First-principles data

Ag2NiO2 [C2/m] was studied in GGA-PBE, where its average volume per atom equals 12.5 Å³/atom. In experiments on it, the volume is 11.82 Å³/atom (diffraction). Within r2SCAN+U, orthorhombic Li2Co2S3O12 [I222, #23] is found to have an average volume per atom of 12.9 Å³/atom. Sc3Pt2Au [P-3m1] was studied in GGA-PBEsol, where its average volume per atom equals 17.8 Å³/atom. cubic BeCs2F4 [F-43m, #216] was studied in GGA-PBE, where its average volume per atom equals 20.4 Å³/atom.